Calculated properties

r²SCAN predicts that ZrRh₅In₄ in P4/mmm has a n(In 5p) per atom summed over filled states of 2.0 and an In 5p-band center vs. E_F (occupied states) of -4.13 eV.

r²SCAN gives Ta₃Ir₄Ga in Pmmm a reflectance dip wavelength of 720 nm and a R at the reflectance dip of 44 %.

HSE predicts that K₂SnTe₃ in Cmce has a theoretical E_g of 1.63 eV.

r²SCAN gives Hf₄CuGa₃ in Pmm2 a L* of 72, an a* coordinate in CIELAB color space of 5, a b* coordinate in CIELAB colour space of 11 and a chroma C* of 12.

r²SCAN predicts that CeCuSe2 in P21/c has a centroid of the occupied Se 4p PDOS (E_VBM = 0) of -3.43 eV.

r2SCAN+rVV10 with HSE06 band edges gives Cu2WS4 on BiITe (remark: this method failed a lab check: barrier for holes) a valence band discontinuity ΔE_v (positive if higher in BiITe) of 0.535 eV.

r²SCAN gives CaNiAl₂ in Cmcm a density of 3.41 g cm⁻³, an energy above the lowest-energy combination of other phases of -18 meV per atom, an E_coh of 3.98 eV/atom and a DOS at the Fermi level of 0.45 per eV per atom.

r2SCAN+rVV10 gives P63/mmc Ta4AlC3(0001) on Fd-3m LiZn(111) a work of separation (WoS) of 2.52 J/m2, a minimum interfacial distance of 2.66 angstrom and a V_CPD of 1.96 eV.

GGA-PBEsol gives Rb4KH5 in R-3m (remark: without LO-TO splitting) a highest phonon wavenumber at q = 0 (without LO–TO splitting) of 739 cm-1.

r²SCAN gives lead uranate in Pbcm a shortest U–O bond length of 1.90 angstrom and a shortest Pb–O bond length of 2.40 angstrom.

r²SCAN gives Sr₄ScTi₃O₁₂ in Im-3m a volume magnetization μ_0M of 0.046 T and a spin polarization of the density of states at the Fermi level of -59 %.

r2SCAN+rVV10 gives Pd₂N₂F₃ in C2/m a n(Pd 4d) per atom summed over filled states of 8.6, a centroid of the occupied Pd 4d PDOS (E_VBM = 0) of -2.23 eV, a n(N 2p) per atom summed over filled states of 3.2, a centroid of the occupied N 2p PDOS (E_VBM = 0) of -7.96 eV, a n(F 2p) per atom summed over filled states of 5.6 and a centroid of the occupied F 2p PDOS (E_VBM = 0) of -4.87 eV.

r2SCAN+rVV10 predicts that InRuF₆ in C2/m has an incompressibility of 54 GPa.

r2SCAN+rVV10 predicts that Ge3SiTe5 in P-3 has a density of 5.69 g cm⁻³, an energy above the lowest-energy combination of other phases of -2 meV per atom, an E_coh of 3.36 eV/atom and a DOS at the Fermi level of 0.16 per eV per atom.

r²SCAN gives iridium-193 Mössbauer spectra of La₅Ir₂AuIn₂ in P4/mbm an isomer shift (IS) at the Ir site relative to Ir metal of 2.85 mm/s.

r²SCAN gives L12 Fe₃Ge a Fe magnetic moment of 2.73 μB and a Ge magnetic moment of -0.14 μB. In the lab, it shows an ordered moment of 2.2 μB (for Fe, by magnetisation measurements).

r²SCAN gives Sr₂CoZnN in P4/mmm an incompressibility of 59 GPa.

GGA-PBEsol predicts that Fe₂IrGa in F-43m has a ħω_p (majority spin) of 3.7 eV, a majority-spin DOS at E_F of 0.15 per eV per atom, a majority-spin electron–phonon coupling constant λ of 0.13, a spin-resolved λ_tr for the majority channel of 0.13, a minority-spin plasma energy of 2.5 eV and a minority-spin density of states at the Fermi level of 0.41 per eV per atom.

HSE gives Ru₃Co₃Ni₂Al₄ in P2/m an electronic density of states near the Fermi level (within about 0.4 eV) of 0.369 states/eV per atom, a near-E_F spin polarization of -11.11 % and a maximum site-projected spin moment of 1.731 μB.

HSE06 + SOC gives electrons as charge carriers in thallium pentaphosphide in Pmc2₁ a Seebeck coefficient at 600 K and a carrier concentration of 1e+18 cm⁻³ of -623 μV K⁻¹, a Seebeck coefficient at 600 K and a carrier concentration of 1e+19 cm⁻³ of -426 μV K⁻¹, a Seebeck coefficient at 600 K and a carrier concentration of 1e+20 cm⁻³ of -240 μV K⁻¹ and a Seebeck coefficient at 600 K and a carrier concentration of 1e+21 cm⁻³ of -81 μV K⁻¹.

HSE gives nitrogen incorporated on the oxygen sublattice in strontium selenite in P2₁/c (site 4e at 0.35 -0.06 0.77) an acceptor ionization energy (1-/0) of 2.06 eV and an acceptor level (1-/0) below E_c of 3.82 eV.

HSE predicts that In4Sn3O12 in P-1 has a theoretical minimum vertical gap between the valence and conduction bands of 2.80 eV. When In4Sn3O12 (alloy, R-3) is measured, the optical gap is 3.8 eV (film, UV absorption edge).

HSE predicts that KBa4Sb3O in I4/mcm has a theoretical E_g of 1.64 eV.

HSE gives Fe on Sn's site in ZnSn2O5 in Cmcm (remark: further charges may be stable) a donor level (0/1+) above E_v of 0.13 eV, a donor ionization energy (0/1+) of 2.61 eV, an acceptor ionization energy (1-/0) of 0.90 eV and an acceptor level (1-/0) below E_c of 1.84 eV.